According to r2SCAN meta-GGA, a Be-on-Zn substitution (Be_Zn) in cubic ZnS (1 in 16) has a calculated largest eigenvalue gap in the neighborhood of the Fermi level of 2.869 eV and a calculated electronic gap between occupied and empty levels of 2.869 eV. Experimentally, undoped ZnS (zinc blende, F-43m) has a band gap of 3.68 eV (direct, bulk).
At the DSH level, ordered PbS0.75Se0.25 in Cmmm, No. 65 shows a calculated largest eigenvalue gap in the neighborhood of the Fermi level of 0.599 eV and a calculated electronic gap between occupied and empty levels of 0.599 eV.
At the DD-RSH-CAM level, NiGaAlO4 in Imma, No. 74 (remark: not the ground state) shows a calculated largest eigenvalue gap in the neighborhood of the Fermi level of 5.369 eV, a calculated electronic gap between occupied and empty levels of 5.369 eV and a maximum site-projected spin moment of 1.831 μB.
At the r²SCAN+D3(BJ)-ATM level, a Sb-on-Se substitution (Sb_Se) in ordered BeSe0.5Te0.5 in P-4m2, No. 115 (1 in 16) shows a calculated largest eigenvalue gap in the neighborhood of the Fermi level of 1.668 eV and a calculated electronic gap between occupied and empty levels of 0.173 eV.
According to HSE06@PBE, an In-on-Al substitution (In_Al) (site 1 of 2) in Ga2AlP3 in P3m1, No. 156 (1 in 8) has a calculated largest eigenvalue gap in the neighborhood of the Fermi level of 2.201 eV and a calculated electronic gap between occupied and empty levels of 2.201 eV.
At the HISS level, a Mn-on-Cu substitution (Mn_Cu) in orthorhombic CuGeO3 in Pmma, No. 51 (1 in 6) (remark: not the ground state) shows a calculated largest eigenvalue gap in the neighborhood of the Fermi level of 2.608 eV, a calculated electronic gap between occupied and empty levels of 0.945 eV, a total spin moment ms of the cell of 10 μB and a maximum site-projected spin moment of 4.118 μB. Experiment gives undoped CuGeO3 (Pmma) an optical gap of 3.5 eV (roughly, at an unstated temperature, from the absorption edge).
At the HSE06 hybrid DFT level, a Cl-on-Se substitution (Cl_Se) in BaAg2SiS3Se in Cm, No. 8 (1 in 4) shows a calculated largest eigenvalue gap in the neighborhood of the Fermi level of 1.498 eV and a calculated electronic gap between occupied and empty levels of 0.000 eV.
According to r2SCAN meta-GGA, a neutral O vacancy (V_O) (site 3 of 3) in HfGe3O8 in C2/m, No. 12 (36-atom cell) has a calculated largest eigenvalue gap in the neighborhood of the Fermi level of 2.308 eV and a calculated electronic gap between occupied and empty levels of 2.308 eV.
At the HSE06 hybrid DFT level, Zn5S2SeTe2 in I-4m2 shows a calculated largest eigenvalue gap in the neighborhood of the Fermi level of 1.934 eV and a calculated electronic gap between occupied and empty levels of 1.934 eV.
According to HSE06 hybrid DFT, an Al-on-B substitution (Al_B) (site 2 of 3) in KB3S5 in P1, No. 1 (1 in 12) has a calculated largest eigenvalue gap in the neighborhood of the Fermi level of 3.468 eV and a calculated electronic gap between occupied and empty levels of 3.468 eV.
According to HSE06 hybrid DFT, ordered LiIn0.5Al0.5Se2 in I-42m, No. 121 has a calculated largest eigenvalue gap in the neighborhood of the Fermi level of 2.568 eV and a calculated electronic gap between occupied and empty levels of 2.568 eV.
According to HSE06 hybrid DFT, a Ge-on-S substitution (Ge_S) in Ag4TeO4S in P2_13, No. 198 (1 in 4) has a calculated largest eigenvalue gap in the neighborhood of the Fermi level of 1.189 eV and a calculated electronic gap between occupied and empty levels of 0.000 eV.
At the HSE06 hybrid DFT level, Cd substituting for Si in SrSiO3 in Pm-3m (1 in 8) (remark: doubtful) shows a calculated largest eigenvalue gap in the neighborhood of the Fermi level of 2.070 eV.
At the HSE06 hybrid DFT level, an Au-on-Mg substitution (Au_Mg) in Mg2CdS2Se in Cmc2_1, No. 36 (1 in 12) shows a calculated largest eigenvalue gap in the neighborhood of the Fermi level of 1.750 eV, a calculated electronic gap between occupied and empty levels of 0.895 eV, a total spin moment ms of the cell of 1 μB and a maximum site-projected spin moment of 0.271 μB.
At the r2SCAN meta-GGA level, As substituting for P (site 1 of 2) in Al3P2Sb in P3m1 (1 in 18) shows a calculated largest eigenvalue gap in the neighborhood of the Fermi level of 0.610 eV and a calculated electronic gap between occupied and empty levels of 0.610 eV.
At the BEEF-vdW level, BeSiP2 in I-42d, No. 122 shows a calculated largest eigenvalue gap in the neighborhood of the Fermi level of 1.412 eV and a calculated electronic gap between occupied and empty levels of 1.412 eV.
According to EV93, double perovskite Sr2AlTaO6 in Fm-3m has a calculated largest eigenvalue gap in the neighborhood of the Fermi level of 3.931 eV and a calculated electronic gap between occupied and empty levels of 3.931 eV.
At the HSE06 hybrid DFT level, a Li-on-Na substitution (Li_Na) in NaGaO2 in I-42d, No. 122 (1 in 8) shows a calculated largest eigenvalue gap in the neighborhood of the Fermi level of 4.548 eV and a calculated electronic gap between occupied and empty levels of 4.548 eV.
According to DD-r²SCANH, a Ti-on-Sn substitution (Ti_Sn) in AgBiSnS4 in Imma, No. 74 (1 in 4) has a calculated largest eigenvalue gap in the neighborhood of the Fermi level of 0.778 eV and a calculated electronic gap between occupied and empty levels of 0.778 eV.
At the TM level, Sn substituting for Al in Al2SiS in I-42d (1 in 32) shows a calculated largest eigenvalue gap in the neighborhood of the Fermi level of 0.910 eV and a calculated electronic gap between occupied and empty levels of 0.000 eV.
At the HSEsol level, a neutral Al-on-Ga antisite (Al_Ga) (site 2 of 2) in InGa4AlN6 in R3, No. 146 (24-atom cell) shows a calculated largest eigenvalue gap in the neighborhood of the Fermi level of 3.029 eV and a calculated electronic gap between occupied and empty levels of 3.029 eV.
According to r²SCAN+D3(BJ)-ATM, a La-on-Ca substitution (La_Ca) in Ca2NI in P6_3/mmc, No. 194 (1 in 16) has a calculated largest eigenvalue gap in the neighborhood of the Fermi level of 2.504 eV and a calculated electronic gap between occupied and empty levels of 0.000 eV.
According to PBEsol+D3(BJ), a Si-on-O substitution (Si_O) in B1 SrO (1 in 16) has a calculated largest eigenvalue gap in the neighborhood of the Fermi level of 0.953 eV and a calculated electronic gap between occupied and empty levels of 0.000 eV. Measurements on undoped SrO (Fm-3m) find a band gap of 5.7 eV.
According to r²SCAN+D3(BJ), a neutral Ba vacancy (V_Ba) (site 2 of 2) in KBa2TlI6 in R3, No. 146 (30-atom cell) has a calculated largest eigenvalue gap in the neighborhood of the Fermi level of 3.286 eV and a calculated electronic gap between occupied and empty levels of 0.999 eV.
At the HISS level, an Y-on-W substitution (Y_W) in monoclinic NiWO4 (1 in 4) (remark: not the ground state) shows a calculated largest eigenvalue gap in the neighborhood of the Fermi level of 1.832 eV, a calculated electronic gap between occupied and empty levels of 1.832 eV, a total spin moment ms of the cell of 5 μB and a maximum site-projected spin moment of 1.759 μB. Experiment gives undoped NiWO4 (wolframite, P2/c) a band gap of 2.97 eV.
At the DD-RSH-CAM level, Al substituting for Cu in Sr2CuF6 in Cmce (1 in 4) (remark: doubtful) shows a calculated largest eigenvalue gap in the neighborhood of the Fermi level of 7.021 eV.
At the HSE06 hybrid DFT level, a Ge-on-N substitution (Ge_N) (site 2 of 2) in Mg3MoN3 in Cmcm, No. 63 (1 in 12) (remark: doubtful: the cells may differ in a second way, such as a distortion that only some of them made, so their differences needn't come from the stated change) shows a calculated largest eigenvalue gap in the neighborhood of the Fermi level of 0.584 eV.
At the SOGGA level, Au substituting for Ag in KAgSe in P4/nmm (1 in 8) (remark: doubtful) shows a calculated largest eigenvalue gap in the neighborhood of the Fermi level of 0.551 eV and a calculated electronic gap between occupied and empty levels of 0.551 eV.
At the r2SCAN meta-GGA level, a neutral In vacancy (V_In) (next to 1 As and 3 P) in In2Al5P3As4 in P1, No. 1 (42-atom cell) (remark: doubtful) shows a calculated largest eigenvalue gap in the neighborhood of the Fermi level of 0.938 eV.
According to r²SCAN+D3(BJ)-ATM, neutral O at an interstitial site (O_i) in InSbCl6 in P312, No. 149 (24-atom cell) has a calculated largest eigenvalue gap in the neighborhood of the Fermi level of 2.806 eV and a calculated electronic gap between occupied and empty levels of 2.806 eV.
According to HSE06 hybrid DFT, neutral H at an interstitial site (H_i) in Ba2Sr7 in P-31m, No. 162 (27-atom cell) (remark: doubtful) has a calculated largest eigenvalue gap in the neighborhood of the Fermi level of 0.200 eV and a calculated electronic gap between occupied and empty levels of 0.200 eV.
According to HSE06 hybrid DFT, a rubidium atom occupying a potassium lattice site in K₂CoS₂ in No. 72 (substituted fraction x = 1/12) (remark: not the ground state) has a calculated largest eigenvalue gap in the neighborhood of the Fermi level of 2.713 eV, a calculated electronic gap between occupied and empty levels of 2.713 eV, a total spin moment ms of the cell of 18 μB and a maximum site-projected spin moment of 2.590 μB.